Pu3 Sn1 (P4mm); r2SCAN; DOS within ~0.4 eV of E_F 1.673 states/eV per atom; maximum local spin moment 5.529 Bohr magnetons
As3 Li1 O12 Zr2 (R-3c); r2SCAN; nearest-neighbour As–O distance 1.68 Å; nearest-neighbour Zr–O distance 2.04 Å; nearest-neighbour Li–O distance 2.33 Å
Ca1 Li2 Te2 (P-3m1); r²SCANh; cell volume per atom 27 Å³ per atom
zirconium tungstomolybdate (P3m1); r²SCAN+rVV10; Mo-site V_zz 2.57 ×10²¹ V/m²; EFG asymmetry parameter η at the Mo site 0.00; absolute value of eQV_zz/h at the molybdenum nucleus 1.37 MHz; highest nuclear quadrupole resonance frequency of molybdenum 0.411 MHz
As1 Cd1 Rb1 (P4/nmm), elements: metals; r²SCAN+rVV10; formation energy of the most stable exchange antisite pair 3.31 eV
orthorhombic vanadia (Pmmn), +1.5% biaxial strain in the (100) plane; r²SCAN+D3(BJ) (remark: without LO-TO splitting); ω_max(Γ) 1049 cm-1; vs measured: unstrained V2O5 (Pmmn): highest zone-centre phonon = 992 cm⁻¹ (Raman spectroscopy)
La1 Pt2 Zn2 (I4/mmm); HSE06; softest optical mode frequency at q = 0 (negative if unstable) 72.83 cm-1
Ga1 In1 N1 Sb1 (Pm), on the lattice of InGaNAs; PBEsol (remark: without LO-TO splitting); ω_max(Γ) 666 cm-1
Rh2O3(II)-type gallia, point defect V_Ga; r²SCAN with HSE06 band edges (remark: further charges may be stable); unpaired electron number in the q = +1 state 0.00; unpaired electron number in the q = -2 state 1; unpaired electron number in the q = -3 state 0.00
Hf3SiO8 (I-42m), interstitial Hf; r²SCAN with HSE06 band edges (remark: further charges may be stable); (4+/2+) CTL above the VBM 3.88 eV; (4+/2+) CTL below the CBM 2.44 eV; (2+/+) CTL above the VBM 5.05 eV; (2+/+) CTL below the CBM 1.27 eV; (+/0) CTL above the VBM 5.17 eV; (+/0) CTL below the CBM 1.15 eV
Rh4 Ru1 (I4/m); r2SCAN; elastic constant C11 501 GPa; elastic constant C12 175 GPa; elastic constant C13 206 GPa; elastic constant C33 474 GPa; elastic constant C44 216 GPa; elastic constant C66 181 GPa
Ca2Pd6Si (R-3m), (10-17) surface; r2SCAN; electron work function 4.2 eV
K3 Po2 (C2/c); r²SCAN+rVV10; K 3p PDOS per atom integrated over occupied states 6.0; centre of gravity of the occupied K 3p states with respect to the Fermi energy -15.09 eV; Po 6p PDOS per atom integrated over occupied states 5.0; centre of gravity of the occupied Po 6p states with respect to the Fermi energy -1.96 eV
Al1 In4 Sb5 (F222), point defect Si_In (site 2 of 2), 1 in 12; r2SCAN (remark: doubtful); ΔE_sub 1.7 eV
NbSe2 (P63/mmc); vdW-DF-cx; sliding barrier ΔE_slide 4.28 meV/Å^2; barrier height for layer gliding (at the higher-barrier gap where there are two) 4.28 meV/Å^2
La3NiAl5 (P31m), Si substituting for Al (9-fold site), 1 in 15; PBEsol+DMFT; largest long-lived d-shell local moment in the paramagnetic state 0.055 Bohr magnetons; largest instantaneous d-shell magnetic moment 1.023 Bohr magnetons
Co1 Li1 O8 Se2 (C2/m); r²SCAN+U; electron effective mass m* 8.20 m_0
Cr1 Ir1 Ni1 W1 (Pmmm); r2SCAN; T_C 750 K; magnetic transition temperature (MFA) 890 K; Curie–Weiss θ 890 K; spin wave (SW) bandwidth W_SW 749 meV
Ga1 In2 Mg3 Sr3 (P-62m); PBEsol; compression modulus 34 GPa
(101)-oriented Cu1 In1 O3 S1 Sr2 surface (P4/nmm), terminated by O over In; r2SCAN; out-of-plane displacement of outer oxygen atoms (positive away from the slab centre) 0.04 Å
Cs2KGdAt6 (Fm-3m); r²SCAN with spin–orbit coupling; spin magnetization 0.15 T
YGaN2 (P2/m); r2SCAN; softest optical mode frequency at q = 0 (negative if unstable) -284.9 cm-1; mean high-frequency relative permittivity 8.639; static refractive index n(0) averaged over directions 2.939
Cr3 Mg2 S8 Y1 (R-3m); r2SCAN (remark: without LO-TO splitting); ω_max(Γ) 377 cm-1
CuAu-ordered GaAlAs2 (P-4m2), As vacancy; HSE06; (-/2-) CTL above the VBM 1.60 eV; (-/2-) CTL below the CBM 0.24 eV; (2-/3-) CTL above the VBM 1.76 eV; (2-/3-) CTL below the CBM 0.09 eV